Crystal, Symmetry, System, Method, Remark, Result, experimental value
Mg2NiSc2, "I4/mmm, #139", -, r²SCAN, -, real part of the dielectric function at 633 nm -6.4; imaginary part of the dielectric function at 633 nm 17, -
BaFeH8Mg2, "P-3m1, #164", mobile electrons, r2SCAN+SOC, -, (PF/τ)_max (300 K) 12 ×10¹⁰ W/(m K² s); (PF/τ)_max (600 K) 32 ×10¹⁰ W/(m K² s); (PF/τ)_max (900 K) 54 ×10¹⁰ W/(m K² s), -
CaIrF6·2H2O, "P2_1/c, #14", -, r²SCAN, -, electric field gradient Vzz at Ca 1.14 ×10²¹ V/m²; Ca-site field-gradient asymmetry parameter 0.35; magnitude of CQ(Ca) 1.12 MHz; maximum calcium nuclear quadrupole resonance (NQR) frequency 0.238 MHz, -
Co4Al13, Pnnm, "Ga substituting for Al (site 8 of 15), 1 in 78", r²SCAN, -, substitution energy 0.36 eV, -
BiO6SbZn2, "R3, #146", calculated at 300 K, r²SCAN, -, upper cut-off frequency enclosing 50% of the integrated spectral thermal conductivity κ(ω) for 100 nm grains 48 1/cm; upper cut-off frequency enclosing 90% of the integrated spectral thermal conductivity κ(ω) for 100 nm grains 290 1/cm, -
Al3La2PdZn4, "P-4m2, #115", -, r²SCAN, -, Zn–Al nearest-neighbor distance 2.51 angstrom; Pd–Zn nearest-neighbor distance 2.55 angstrom; La–Al nearest-neighbor distance 3.33 angstrom, -
hafnium silicate, "I4_1/amd, #141", Y-for-Hf substitution neighboring an O monovacancy, HSE06, some electrons of v_O(-3) may be the host's own, "association energy (Fermi energy at the conduction band edge, isolated defects minus complex) -1.53 eV", -
Pa-3 PdSb2(100) on I4/mmm K2UO4(001), -, -, r2SCAN+rVV10, this method failed a lab check: work of separation, ideal work of separation (W_sep) 0.29 J m⁻², -
BaBiO6Pt, "P312, #149", -, HSE06, "doubtful: the run may have ended in a false, metastable or unconverged electronic or spin state", lowest zone-centre optic mode frequency (negative when imaginary) -402.1 1/cm, -
HgLi4, "I4/m, #87", -, r²SCAN, -, interband contribution to ε2 at 0.5 eV 17; interband contribution to ε2 at 0.75 eV 48; interband contribution to ε2 at 1 eV 27; interband contribution to ε2 at 1.25 eV 18; interband contribution to ε2 at 1.5 eV 10; interband contribution to ε2 at 2 eV 4.3, -
Ag2GeHgSe2Te2, "C2, #5", mobile electrons, r2SCAN+SOC, "The undoped crystal's own electrons and holes change the coefficient by 10 μV/K or more up to 10¹⁸ per cm³ at 600 K and up to 10¹⁹ at 900 K, and the second set's often at heavier doping and lower temperature too. Those values hang on the gap, and on giving electrons and holes the same relaxation time. r2SCAN usually makes a gap too narrow. HSE06 gives these bands a gap of 0.46 eV", highest power factor normalised by the relaxation time at 300 K with a Seebeck coefficient of magnitude no less than 100 microvolts per K 1.0 ×10¹⁰ W/(m K² s); highest power factor normalised by the relaxation time at 600 K with a Seebeck coefficient of magnitude no less than 100 microvolts per K 16 ×10¹⁰ W/(m K² s), -
RbCsPtC2, P3m1, -, PET-MAD-S 1.6 (machine-learned potential), -, lowest zone-centre optic mode frequency (negative when imaginary) 38.37 1/cm, -
La2Pd3PtSn4, "P-4m2, #115", -, r²SCAN, -, plasma energy ħω_p 4.65 eV; square root of the mean-square Fermi velocity 5.87 ×10⁵ m/s; ρ0 × λ 14.0 ×10⁻¹⁶ Ω m²; lowest plasma frequency ωp 3.79 eV; maximum plasma energy ħω_p 5.02 eV; electrical resistivity times electron mean free path (ρ·λ) for transport along the best axis 12.1 ×10⁻¹⁶ Ω m², -
CeO4Pa, "I4_1/amd, #141", -, r²SCAN, -, Bader volume averaged over Ce sites 16.2 Å3; Bader volume averaged over Pa sites 15.4 Å3; Bader volume averaged over O sites 12.7 Å3, -
BaSrCu2Sb2, P-3m1, -, r2SCAN+rVV10, -, Fermi-level DOS projected onto Ba 5d orbitals (per eV per Ba atom) 0.22; Fermi-level DOS projected onto Sr 4d orbitals (per eV per Sr atom) 0.033; Fermi-level DOS projected onto Cu 3d orbitals (per eV per Cu atom) 0.007; Fermi-level DOS projected onto Sb 5s orbitals (per eV per Sb atom) 0.00; Fermi-level DOS projected onto Sb 5p orbitals (per eV per Sb atom) 0.020, -
Ag4Sr2Zn5, "Fmmm, #69", -, r²SCAN, -, interband contribution to ε2 at 0.5 eV 77; interband contribution to ε2 at 0.75 eV 42; interband contribution to ε2 at 1 eV 27; interband contribution to ε2 at 1.25 eV 16; interband contribution to ε2 at 1.5 eV 15; interband contribution to ε2 at 2 eV 13, -
CoHf2LaN4, "Cmcm, #63", -, r²SCAN, -, N(EF) 0.23 per eV per atom, -
BaCuLaSe3, "Pnma, #62", -, r2SCAN+rVV10, -, Bader volume averaged over Ba sites 26.1 Å3; Bader volume averaged over La sites 21.9 Å3; Bader volume averaged over Cu sites 14.7 Å3; Bader volume averaged over Se sites 31.6 Å3, -
BaGaF6, R-3m, -, r²SCAN, -, unscreened Drude plasma energy 0.81 eV; smallest principal value of unscreened ħω_p 0.33 eV; lowest plasmon energy 1.65 eV; energy width of the transparent range above the plasmon 7.70 eV; solar energy absorption of an opaque layer 81 %; visible light transmittance of a 10 nm film 99 %, -
CuIn2Sc, "I4/mmm, #139", (001) facet, "BEEF-vdW, on RPBE's structures", -, energy of adsorption Ead of hydrogen at the BEEF-vdW level 0.12 eV; energy of adsorption Ead of sulfur at the BEEF-vdW level -2.19 eV; BEEF-vdW adsorption energy of H relative to that of S 2.31 eV, -
O12Rb2TeW3, "P31c, #159", calculated at 600 K, r²SCAN, -, upper cut-off frequency enclosing 50% of the integrated spectral thermal conductivity κ(ω) for 100 nm grains 69 1/cm; upper cut-off frequency enclosing 90% of the integrated spectral thermal conductivity κ(ω) for 100 nm grains 442 1/cm, -
monoclinic lithium zirconate, "C2/c, #15", -, HSE06, -, theoretical smallest direct gap 5.52 eV; theoretical band gap with SOC 5.52 eV, "smallest direct gap 5.5 eV (powder, UV-vis diffuse reflectance)"
AgAu, "P-6m2, #187", -, RPA@r2SCAN, -, formation energy -0.05 eV/atom, "Ag0.5Au0.5 (alloy, Fm-3m): formation enthalpy -0.95 kcal/mol (solid solution)"
TiCo5, F-43m, -, LDA, -, atomic volume 11.0 Å³ per atom, -